DFT results

* KNbS2 (P6_3/mmc), for T = 600 K: r2SCAN meta-GGA cubic forces at classical thermal displacements percent of harmonic 21, four phonon percent of heat carrying phonons scattering 16, tunnelling percent of conductivity 2
* Ni2AgS4 (P2/m): mTASK calculated band gap 0.00 eV
* Ti2VCo3 (P4/mmm): r2SCAN meta-GGA unscreened plasma energy of free electrons 3.66 eV, least unscreened plasma energy over polarisations 3.42 eV, lowest plasmon 15.99 eV, sunlight absorbed by an opaque piece 47 %, daylight through a 10 nm film 18 %, width of hyperbolic range 0.00 eV
* GaV3O6 (Ia-3): r2SCAN+U volume 10.3 Å³ per atom
* RbNaTeCl6 (P312), ε_[1-100] = -3.6%, uniaxial: HSE06 hybrid DFT calculated smallest direct gap 3.983 eV
* antifluorite sodium monosulfide: GGA-PBE formation energy -1.08 eV per atom; vs experiment: formation enthalpy = -365 kJ/mol, or -1.26 eV/atom (298 K, thermochemical tables)
* BiCu2O2(AsO4) (Pnma), for T = 600 K: r2SCAN meta-GGA lattice thermal conductivity (a) 1.2 W/(m K), lattice thermal conductivity (b) 2.6 W/(m K), lattice thermal conductivity (c) 1.1 W/(m K)
* KEuPdO3 (C2/m): r2SCAN meta-GGA vibrational free energy (50 K) 48 meV/atom, vibrational free energy (100 K) 45 meV/atom, vibrational free energy (200 K) 31 meV/atom, vibrational free energy (298 K) 8 meV/atom, vibrational free energy (600 K) -102 meV/atom, vibrational free energy (1000 K) -306 meV/atom
* Sc3Ga5O12 (Ia-3d), point defect Si_Ga, 24d site (0.38, 0, 0.25): r2SCAN with HSE06 band edges (remark: further charges may be stable) zero phonon line (hole capture at charge 0) 4.97 eV, relaxation energy (hole capture at charge 0) 0.82 eV, mean phonon energy (hole capture at charge 0) 67 meV, lower bound on the Huang Rhys factor (hole capture at charge 0) 12.2, classical barrier to nonradiative capture (hole capture at charge 0) 5.30 eV, emission peak if radiative (hole capture at charge 0) 4.16 eV
* monolayer MoSi2N4 on NiTe2: r2SCAN+rVV10 unrelaxed work of separation 0.286 J/m², spacing 3.559 Å, work function of the contact 4.669 eV, change of vacuum level on adding the sheet -0.219 eV
* Cs2TiI2Cl4 (I4/mmm): r2SCAN+rVV10 mean Bader charge (Cs) 0.86 e, mean Bader charge (Ti) 2.00 e, mean Bader charge (I) -0.53 e, mean Bader charge (Cl) -0.67 e
* Aurivillius-phase strontium bismuth niobium oxide (Cmc2_1), point defect H_i, growth conditions most conducive to defect formation: r2SCAN with HSE06 band edges formation energy with Fermi level at valence band top (charge +1) -2.07 eV, formation energy with Fermi level at valence band top (charge 0) 1.32 eV